Simulation summary

In experiments on SrAg2Sn2 (I4/mmm), the volume is 25.58 Å³/atom (diffraction). r²SCAN gives SrAg₂Sn₂ in I4/mmm an atomic volume of 26 A^3/atom. r²SCAN gives GdRhSi3 in I4mm an atomic volume of 17 A^3/atom. In experiments on NaBr (Fm-3m), the volume is 26.64 Å³/atom (diffraction). MACE-MPA-0 (machine-learned potential) gives rock-salt NaBr an atomic volume of 28 A^3/atom. r²SCAN gives YAgGe in P6̄2m an atomic volume of 21 A^3/atom. r²SCAN+rVV10 predicts that TlPb3S3F in P3m1 has an atomic volume of 25 A^3/atom. As measured, Rb2Sn2O3 (R-3m) has a volume of 23.07 Å³/atom (diffraction). r²SCAN+rVV10 predicts that Rb₂Sn₂O₃ in R3̄m has an atomic volume of 23 A^3/atom. r²SCAN predicts that CsRhCd₄As₂ in P4/mmm has an atomic volume of 26 A^3/atom. In the lab, ScBO3 (R-3c) at ambient pressure shows a volume of 9.93 Å³/atom (diffraction). PET-MAD-S 1.6 (machine-learned potential) gives calcite-type ScBO₃ in R3̄c (at 1.5 GPa) an atomic volume of 10 A^3/atom. In experiments on unstrained TiB2 (P6/mmm), the volume is 8.55 Å³/atom (diffraction). r²SCAN predicts that AlB2-type TiB₂ in P6/mmm (-1.5% isotropic strain within the (0001) plane) has an atomic volume of 8 A^3/atom. GGA-PBEsol gives V₂Fe₃In in P3̄m1 an atomic volume of 12 A^3/atom. GGA-PBE gives CoCuAl₂ in P4/mmm (+1.5% [100] uniaxial strain) an atomic volume of 13 A^3/atom. r²SCAN+rVV10 gives Li₂AuI₃ in C222 an atomic volume of 33 A^3/atom. PET-OMAD-S (machine-learned potential) gives ZrSnS₄ in I4̄ an atomic volume of 28 A^3/atom. GGA-PBEsol predicts that FeTiSiO5 in Cc has an atomic volume of 11 A^3/atom. r²SCAN gives L10 CoNi an atomic volume of 11 A^3/atom. Measurements on SrSe (Fm-3m) find a volume of 30.23 Å³/atom (diffraction). r²SCAN+D3(BJ) gives rock-salt SrSe in Fm-3m an atomic volume of 30 A^3/atom. r²SCAN predicts that Ti₆IrIn in Pm3̄ has an atomic volume of 17 A^3/atom. In the lab, unstrained PbTiO3 (P4mm) shows a volume of 12.63 Å³/atom (diffraction). r²SCAN gives tetragonal PbTiO₃ in P4mm (-2% isotropic strain within the (001) plane) an atomic volume of 13 A^3/atom. r²SCAN predicts that UMoB₄ in Cmmm has an atomic volume of 11 A^3/atom. PET-OMat-S (machine-learned potential) gives Zr₂MoC in P6₃/mmc an atomic volume of 16 A^3/atom. r²SCAN+rVV10 predicts that V₂TeSeI₂ in Imm2 has an atomic volume of 27 A^3/atom. r²SCANh gives CaYH₅ in P4/mmm an atomic volume of 11 A^3/atom. r²SCAN gives MnCrF6 in R-3 an atomic volume of 12 A^3/atom. As measured, unstrained InP (F-43m) has a volume of 25.27 Å³/atom (diffraction). GGA-PBEsol gives zinc-blende InP in F-43m (+0.75% biaxial strain in the (111) plane) an atomic volume of 26 A^3/atom. EAM (force field) predicts that delta-Al₃Ni₂ (+2% [0001] uniaxial strain) has an atomic volume of 16 A^3/atom. r²SCAN+rVV10 gives Ba₂GeP₂ in P2₁/c an atomic volume of 29 A^3/atom. r²SCAN predicts that Mg₂Zn₅O₇ in R3m (+1% isotropic strain within the (101̄0) plane) has an atomic volume of 12 A^3/atom. GGA-PBEsol gives wurtzite Si₀.₅Ge₀.₅ an atomic volume of 21 A^3/atom. In the lab, K2HgI4 (P31c) shows a volume of 63.02 Å³/atom (diffraction). r²SCAN+rVV10 gives K₂HgI₄ in P2₁ an atomic volume of 41 A^3/atom. r²SCAN predicts that Cu2Al in I4/mmm has an atomic volume of 12 A^3/atom. Measurements on Hg (P21/c) find a volume of 45.13 Å³/atom (diffraction). r²SCAN predicts that Hg in P6/mmm (ISPIN = 1) has an atomic volume of 26 A^3/atom. As measured, CdSe (P63mc) has a volume of 28.05 Å³/atom (diffraction). PET-MAD-S 1.6 (machine-learned potential) predicts that sphalerite-type CdSe has an atomic volume of 29 A^3/atom.